Computed values

Q: What does an estimate of Ce³⁺'s light (PBEsol ΔSCF and a learned potential's force constants, scaled to measurement) give for Rb2GdLuO4 in P2/m?
A: The estimated E_em (Ce³⁺, 5d→4f) is 2.03 eV.